DFT results

formula  space group  system  lab value  method  remark  result
La4RhIn3  #123  -  -  r²SCAN  -  unscreened plasma energy of the conduction electrons 3.41 eV; minimum unscreened ħω_p over polarizations 2.39 eV; lowest plasmon energy ħω_pl 11.33 eV; quasi-static Q_LSPR (−ε1/ε2) at 633 nm 0.10; percentage of solar radiation absorbed by an opaque slab 41 %; visible transmittance T_vis at a film thickness of 10 nm 23 %
TlZnScF6  #74  -  -  HSE06  -  calculated smallest valence-to-conduction band separation at the same k-point 6.04 eV; calculated E_gap with SO coupling 5.76 eV; calculated smallest direct gap including spin–orbit coupling (SOC) 5.76 eV
MgZn2Se2Te  #156  -  -  PBEsol  -  lowest ω_opt(Γ) (< 0 if imaginary) 33.38 cm^-1; average lattice thermal conductivity at 300 K 6.451 W/mK; κ_lat ⊥ c at 300 K 6.908 W/mK; c-axis lattice thermal conductivity at 300 K 5.537 W/mK; average κL at 300 K (isotopically pure) 6.689 W/mK
Ca4AsS2Cl  I4/mmm  -  -  WC  -  calculated VBM–CBM gap 1.3 eV
Ti5Ir  #65  (111) surface plane  -  r²SCAN  -  surface energy 2.1 J/m2
4H-SiC  #186  Ti(Si)–O(C) center  -  HSE06  another spin is within 0.1 eV  total spin moment for q = 0 0 μB
Ni6As  #123  -  -  r²SCAN  -  number of electrons in occupied 3d states per Ni atom 8.8; mean energy of the filled nickel 3d states measured from the Fermi level -2.22 eV; number of electrons in occupied 4s states per As atom 1.7; mean energy of the filled arsenic 4s states measured from the Fermi level -12.53 eV; number of electrons in occupied 4p states per As atom 3.8; mean energy of the filled arsenic 4p states measured from the Fermi level -5.11 eV
alpha-Ga2O3  #167  -  Ga2O3 (C2/m): volume 10.44 Å³/atom (273 K, diffraction)  r²SCAN  -  volume per atom 10 Å³ per atom
NdOCl  P4/nmm  Fe on Nd's site  -  r²SCAN with HSE06 band edges  4f levels left out  donor level (1+/0) above Ev 2.04 eV; donor ionization energy (1+/0) 4.02 eV; acceptor ionization energy (0/1-) 3.12 eV; acceptor level (0/1-) below Ec 2.94 eV; double acceptor level (1-/2-) above Ev 5.88 eV
Pd3B2  R-3c  (11-26) surface  -  r²SCAN  -  surface energy 1.5 J/m2
BaAg2SiSe4  I222  -  -  r²SCAN+rVV10  -  average electron effective mass 0.23 mₑ
CsPdH3  P63/mmc  -  -  r²SCAN  -  unscreened plasma energy of the conduction electrons 1.78 eV; minimum unscreened ħω_p over polarizations 0.31 eV; lowest plasmon energy ħω_pl 3.12 eV; width Δ(ħω) of the transparency band above the plasmon 0.78 eV; percentage of solar radiation absorbed by an opaque slab 62 %
YCoGa  #62  -  -  r²SCAN with spin–orbit coupling  -  μ_orb of Co (spins ∥ a) 0.068 μB; Y orbital moment for magnetization along the b axis 0.000 μB; Co orbital moment for magnetization along the b axis 0.070 μB
Mg2OSe  #59  Se(i) center  -  r²SCAN with HSE06 band edges  -  zero-phonon transition energy for hole capture by the q = -2 defect 2.57 eV; reorganisation energy λ for hole capture by a centre of charge -2 1.37 eV; luminescence band maximum for radiative capture of a hole by the defect with charge -2 1.19 eV; FWHM at 300 K of the luminescence from hole capture by a centre of charge -2 0.65 eV
Cs2UO2(NO3)4  #14  -  -  r²SCAN+rVV10  -  formation energy -1.3 eV/atom
Y2IrB10  Pbam  -  -  r²SCAN  -  bare plasma frequency ωpl 3.49 eV; r.m.s. Fermi speed 5.73 ×10⁵ m/s; interconnect figure of merit ρλ 24.2 ×10⁻¹⁶ Ω m²; lowest plasma frequency ωp 2.96 eV; maximum Drude plasma frequency 4.30 eV; ρ0λ along the best axis 16.9 ×10⁻¹⁶ Ω m²